Calculations on CsLiCaS2 [I-4m2] with r2SCAN, of the electrons alone yield a refractive index of 1.852 and a birefringence of 0.062.
With r2SCAN+D4, we obtain for HfMoO$_4$(TeO$_3$) [P$\bar{3}$] a formation energy of -2.28 eV per atom.
Calculations on Zn$_3$Sn$_2$ON$_4$ [Cmc2$_1$] with r²SCAN yield a volume of 13.2 Å³ per atom.
Measurements on MoNCl3 (P-1) find a volume of 24.49 Å³/atom (diffraction). With rev-vdW-DF2, we obtain for molybdenum nitride trichloride [P4$_2$nm] a volume of 22.8 Å³ per atom.
Calculations on NiAs-type rhodium monotelluride with r²SCAN yield a formation energy of -0.34 eV per atom.
Calculations on MgBe$_2$P$_2$ [P$\bar{3}$m1] with r2SCAN, of the electrons alone, at long wavelengths yield a refractive index of 2.940 and a birefringence of 0.024.
Calculations on SrCa$_2$MoO$_6$ [P$\bar{1}$] with r²SCAN yield a density of 4.12 g/cm³, an energy above competing phases of 55 meV/atom and a cohesive energy of 5.76 eV/atom.
With GGA-PBE, we obtain for BaAs [P4$_1$2$_1$2] a density of 4.63 g/cm³ and a cohesive energy of 3.48 eV/atom.
Calculations on LiCo$_2$Ru$_2$P$_{12}$ [C2/m] with r²SCAN yield a density of 4.73 g/cm³, an energy above competing phases of 49 meV/atom, a cohesive energy of 4.31 eV/atom and a states at Fermi level of 0.23 per eV per atom.
Calculations on ordered Ga$_{0.5}$Al$_{0.5}$N [R$\bar{3}$m] (biaxial ε$_∥$ = +2%, (11$\bar{2}$0) plane) with GGA-PBEsol yield a calculated band gap of 1.85 eV.
When BP (F-43m) is measured, the smallest direct gap is 4.25 eV (film, photo- and electroreflectance). With WC, we obtain for zinc-blende boron phosphide (+2.4% (001) biaxial strain, out-of-plane dimension fixed) a calculated smallest direct gap of 3.114 eV.
Experimentally, Ag (Fm-3m) has a volume of 17.06 Å³/atom (diffraction). Calculations on fcc silver with r²SCAN yield a volume of 17.3 Å³ per atom.
Calculations on WCoSn [F-43m] with r²SCAN yield a magnetic moment of 0.33 μB per atom.
Calculations on MnSiF6 [P-31c] with r2SCAN+U yield a calculated least direct gap of 5.85 eV.
Calculations on ZnZrN$_2$ [P6$_3$mc] with HSE yield a calculated band gap of 2.99 eV.
With r²SCAN, we obtain for Li$_2$TiH$_6$ [P$\bar{6}$2m] a density of 1.82 g/cm³, an energy above competing phases of -13 meV/atom and a cohesive energy of 2.83 eV/atom.